Calculated properties

C3H8N4O2 (space group P21/c) by r2SCAN+rVV10 -> elastic tensor component C46 2.0 GPa
Bi6SeO12 (space group R-3), (11-20) surface, ending in Bi over O and BiO, from the bulk band edges by HSE06 -> E_vac − E_CBM 2.3 eV
MgCoZn (space group Imma, orthorhombic) by r2SCAN (remark: metallic, and in good metals electrons carry most of the heat) -> bulk/shear modulus ratio 1.75, v_l 5.44 km s⁻¹, transverse wave speed c_T 3.10 km s⁻¹, mean sound speed 3.45 km s⁻¹, θ_D 421 K, minimum lattice thermal conductivity κ_min 1.1 W m⁻¹ K⁻¹
Ba3(BO3)(PO4) (space group P63mc, hexagonal), holes by HSE06 + SOC -> 300 K Seebeck coefficient when doped to 1e+18 carriers per cubic centimeter 628 μV K⁻¹, 300 K Seebeck coefficient when doped to 1e+19 carriers per cubic centimeter 430 μV K⁻¹, 300 K Seebeck coefficient when doped to 1e+20 carriers per cubic centimeter 232 μV K⁻¹, 300 K Seebeck coefficient when doped to 1e+21 carriers per cubic centimeter 56 μV K⁻¹
Ni15PtZn4 (space group P4/mmm, tetragonal) by r2SCAN -> Pt spin moment magnitude (with SOC) 0.32 μB, total spin magnetic moment with spin-orbit coupling 7.47 μB per formula unit
W2Ga2Al2Si (space group C2/m, monoclinic), (001) facet by r2SCAN -> WF 4.8 eV
WCo (space group Pmma, orthorhombic), under biaxial strain of +1.5% in the (001) plane by PET-MAD-S 1.6 (machine-learned potential) -> softest optical mode frequency at q = 0 (negative if unstable) 47.06 cm-1
amorphous Sb35As17Te48 by r2SCAN+rVV10 (remark: a learned potential made the glass) -> mass density (ρ) 5.801 g/cm^3, Young's modulus 23.112 GPa, mean number of nearest neighbours 2.707, mean bond length 2.818 Å, energy of formation ΔE_f 0.045 eV atom⁻¹
KAuNpSe3 (space group Cmcm, orthorhombic) by r2SCAN+rVV10 -> magnetic moment per atom 0.5 μ_B/atom
rutile VO2 (space group P42/mnm), +4.5% shear strain between [001] and [100] by LDA -> electronic DOS in a window of about ±0.2 eV centered on the Fermi energy 0.539 states/eV per atom, spin polarization near the Fermi level 83.74 %, maximum spin magnetic moment on a single atom 1.117 μB
SrBaTi2N4 (space group P4mm) by PBEsol -> direction-averaged hole mass m_h (harmonic mean) 0.916 m_e, G_VRH 51.29 GPa, E_VRH 134.7 GPa, single-crystal elastic constant C11 197.4 GPa, single-crystal elastic constant C12 150.6 GPa
Co4NiAu (space group P4/mmm, tetragonal) by PBEsol+DMFT -> max. long-lived d moment (PM state) 1.028 μB, largest instantaneous d-electron local moment 1.685 μB, quasiparticle mass enhancement 1/Z 2.816
HfRh5In4 (space group P4/mmm) by r2SCAN -> avg. Im ε_inter for λ from 800 to 2500 nm 28
AlSb(110)/GaSb(110) heterojunction by r2SCAN+rVV10 -> band offset VBM(AlSb) − VBM(GaSb) -0.40 eV; vs measured: the interface of GaSb with AlSb: valence band offset = 0.4 eV (in size, superlattice, photoemission)
Gd2MnSbO7 (space group Imma, orthorhombic) by HSE06 -> theoretical band-gap energy 1.7 eV
ZnWO4 (space group P2/c), on the r2SCAN structure by G0W0 and the Bethe-Salpeter equation, for the lowest exciton, which may be dark or indirect -> theoretical E_g^opt 4.12 eV
NbFe4Pt (space group F-43m, cubic) by r2SCAN + SOC -> local orbital moment on Nb for spin quantisation along the a axis -0.040 μB, local orbital moment on Fe for spin quantisation along the a axis 0.060 μB, local orbital moment on Pt for spin quantisation along the a axis 0.091 μB
TlBa2LaCu2O7 (space group Pmm2, orthorhombic) by HSE06 -> theoretical E_g^dir 2.62 eV
Sr2P4O12·6H2O (space group P-1, triclinic) by r2SCAN shifted to the HSE06 gap -> 589 nm index of refraction with vibration direction approximately normal to (100) 1.54, n(589 nm) at 7° from c 1.54, refractive index n at 15° from [010] (λ = 589 nm) 1.56
BaNi2Ge (space group P63/mmc, hexagonal), (10-10) facet, film thickness 3.6 Å by HSE06 -> theoretical band-gap energy 0.0 eV
KGdTe2 (space group R-3m, rhombohedral) by PBEsol -> lattice constant a 4.462 Å, lattice constant c 24.27 Å, calculated density 5.376 g/cm^3, nearest-neighbor distance averaged over all atoms 3.188 Å, minimum first-shell coordination distance d_min of Te 3.092 Å, longest Te bond length in the first coordination shell 3.477 Å; vs measured: a = 4.497 Å (single crystal, single-crystal X-ray diffraction)
Ag3PSe4 (space group Pmn21, orthorhombic) by derived from a search for surface states (r2SCAN) -> semilocal E_g(surface)/E_g(bulk) 88 %
pyrite-type NiSe2 (space group Pa-3, cubic) by optB88-vdW -> spin moment at the Ni site 0.00 μB
Co5Ni2 (space group C2/m), (001) surface, ending in Co over Ni, Co, Co and Co by r2SCAN -> average surface stress (f_xx + f_yy)/2 (positive in tension) 1.8 N/m
α-BeH2 by optB86b-vdW -> mean atomic volume 8 Å³ per atom; vs measured: volume = 8.09 Å³/atom (diffraction)
W3MoTe2Se6 (space group P3m1, trigonal) by r2SCAN+rVV10 -> average QTAIM atomic volume of W 15.0 Å3, average QTAIM atomic volume of Mo 14.1 Å3, average QTAIM atomic volume of Te 27.7 Å3, average QTAIM atomic volume of Se 24.6 Å3
Cd4BeTe5 (space group I-4, tetragonal) by HSE06 -> theoretical band-gap energy 2.0 eV
MnPd2Cu (space group I4/mmm, tetragonal) by r2SCAN -> bulk modulus B_0 155 GPa
AgCu4Al3 (space group Pmma, orthorhombic), gold-for-silver substitution, site fraction 1/4 by r2SCAN+SOC -> electronic DOS in a window of about ±0.4 eV centered on the Fermi energy 0.222 states/eV per atom
Pd2P (space group Fm-3m, cubic), (111) facet, film thickness 19.6 Å by HSE06 (remark: doubtful: it includes the strain energy of another functional's geometry) -> surface formation energy 0.6 J/m²
KSnAs (space group P63mc) by r2SCAN+rVV10 -> bulk modulus B_0 31 GPa
Ga3AlAs4 (space group R3m, rhombohedral) by r2SCAN -> calculated density 4.881 g/cm^3, nearest-neighbor distance averaged over all atoms 2.453 Å, lattice constant a 4.010 Å, lattice constant c 39.27 Å, average distance from the As site to its 4 nearest neighbors 2.455 Å